{"compound": "Tl4ZrS4", "space_group": "P-1", "method": "hybrid DFT (HSE06)", "calculated bandgap [eV]": 2.08}
{"compound": "tetragonal InAl3P2As2", "space_group": "P-4m2, #115", "method": "DFT (PBE)", "electron effective mass [m_e]": 0.36}
{"compound": "rhombohedral InP3 (indium triphosphide)", "space_group": "R-3m, #166", "method": "WC", "electronic density of states near the Fermi level (within about 0.2 eV) [states/eV per atom]": 0.130}
{"compound": "tetragonal CuB5S4", "space_group": "I-4, #82", "method": "hybrid DFT (HSE06)", "calculated bandgap [eV]": 2.39}
{"compound": "PtBeSi", "space_group": "F-43m", "method": "DFT (r2SCAN)", "magnetic moment per atom [μB/atom]": 0.00}
{"compound": "tetragonal B2O3 (boric oxide)", "space_group": "I-42d, #122", "observed": "B2O3 (amorphous): optical gap = 7.2 eV", "method": "DFT (r2SCAN)", "calculated bandgap [eV]": 7.80}
{"compound": "AgAuBr4", "space_group": "Ibam", "method": "r2SCAN+rVV10", "density ρ [g cm⁻³]": 5.82, "cohesive energy of the solid [eV/atom]": 2.41}
{"compound": "orthorhombic BiSeBr (bismuth selenobromide)", "space_group": "Pmn21, #31", "method": "r2SCAN+D4, at 0 K, by one route", "spontaneous polarization [μC cm⁻²]": 17.8}
{"compound": "rhombohedral Ti2NbB6", "space_group": "R-3m, #166", "method": "DFT (PBEsol)", "ΔH_f [eV/atom]": -1.03}
{"compound": "thiospinel CuIr2S4", "space_group": "Fd-3m", "method": "time-dependent r2SCAN", "TDDFT principal electron energy-loss peak position [eV]": 23.2}
{"compound": "monoclinic Sc2OSI2", "space_group": "P21/m, #11", "method": "hybrid DFT (HSE06)", "calculated smallest valence-to-conduction band separation at the same k-point [eV]": 2.81}
{"compound": "monoclinic Sr2Ca3N6", "space_group": "C2/m, #12", "system": "spin polarization neglected", "method": "DFT (r2SCAN)", "volume per atom [Å³/atom]": 16.1}
{"compound": "trigonal Hf9Pb4C6(0001)", "space_group": "P-3m1, #164", "method": "r2SCAN+rVV10", "surface energy γ [J/m2]": 0.30}
{"compound": "trigonal GaAl2As3", "space_group": "P3m1, #156", "system": "neutral As monovacancy (next to 3 Al and 1 Ga), 24-atom supercell", "method": "HSEsol", "calculated occupied-unoccupied gap [eV]": 0.000}
{"compound": "B1 lithium chloride", "system": "[111] axis strained uniaxially by +2%", "observed": "LiCl (Fm-3m): highest zone-centre phonon = 201 cm⁻¹ (film, far-infrared transmission)", "method": "DFT (r2SCAN)", "remark": "doubtful; without LO-TO splitting", "highest phonon wavenumber at q = 0 (without LO–TO splitting) [cm^-1]": 203}
{"compound": "monoclinic AgC2O2", "space_group": "C2/m, #12", "method": "DFT (r2SCAN)", "density ρ [g cm⁻³]": 4.35, "signed distance to the hull of all other phases (positive above) [meV/atom]": 427, "cohesive energy of the solid [eV/atom]": 5.15}
{"compound": "hexagonal Yb2FeP2", "space_group": "P63/mmc, #194", "method": "DFT (r2SCAN)", "ΔH_f [eV/atom]": -1.10}
{"compound": "rhombohedral NaScSe2", "space_group": "R-3m, #166", "method": "DFT (PBE)", "calculated bandgap [eV]": 1.30}
{"compound": "monoclinic germanium arsenide", "space_group": "C2/m, #12", "method": "r2SCAN+rVV10", "ΔH_f [eV/atom]": -0.06}
{"compound": "trigonal Co2AlGe2", "space_group": "P-3m1, #164", "method": "DFT (r2SCAN)", "G [GPa]": 74, "E [GPa]": 192}
{"compound": "rock salt titanium mononitride", "method": "DFT (PBEsol)", "λ_e-ph": 0.672, "electron mean free path (EMFP) at 300 K [nm]": 4.339}
{"compound": "cubic Ba2NiTeO6", "space_group": "Fm-3m, #225", "observed": "Ba2NiTeO6 (R-3m): volume = 13.87 Å³/atom (diffraction)", "method": "r2SCAN+U", "volume per atom [Å³/atom]": 13.4}
{"compound": "tetragonal NaMgSb", "space_group": "P4/nmm, #129", "method": "DFT (r2SCAN)", "density ρ [g cm⁻³]": 3.41, "signed distance to the hull of all other phases (positive above) [meV/atom]": -118, "cohesive energy of the solid [eV/atom]": 2.44}
{"compound": "HfTi2Ta6P", "space_group": "Cmcm", "method": "the learned potential PET-MAD, at its own relaxed structure and not DFT's", "MLIP-relaxed volume [Å³/atom]": 17.45, "energy of formation from structural optimisation using only a machine-learning force field [eV/atom]": -0.362, "energy above the convex hull after relaxation with a machine-learned potential alone [meV/atom]": 6}